With r2SCAN+U, we obtain for Sr$_2$UPuO$_6$ [No. 14] a U-site μ$_{spin}$ magnitude (incl. SOC) of 0.89 μ_B, a Pu-site μ$_{spin}$ magnitude (incl. SOC) of 4.18 μ_B and a total m$_s$ (with SOC) of 5.79 μB per formula unit.
Calculations on PNH$_2$F$_2$ [No. 14] with r2SCAN+rVV10 yield a mean Bader basin volume V$_{Bader}$ of P of 13.8 Å³, a mean Bader basin volume V$_{Bader}$ of N of 16.9 Å³, a mean Bader basin volume V$_{Bader}$ of H of 3.1 Å³ and a mean Bader basin volume V$_{Bader}$ of F of 15.3 Å³.
Calculations on Lu$_2$PuO$_6$ [No. 71] with r2SCAN shifted to the HSE06 gap yield a long-wavelength refractive index of 2.54, an ion-clamped dielectric constant of 6.46, a 589 nm refractive index of 2.88, an optical anisotropy Δn in the long-wavelength limit of 0.189, a birefringence at 589 nm of 0.319 and a direct absorption onset at α = 1 μm⁻¹ of 1.96 eV.
Measurements on Al2SiO5 (Pnnm) find a bulk modulus of 151 GPa (single crystal, single-crystal X-ray diffraction to 3.7 GPa). With r2SCAN, we obtain for andalusite (Al$_2$SiO$_5$) a bulk elastic modulus of 159 GPa.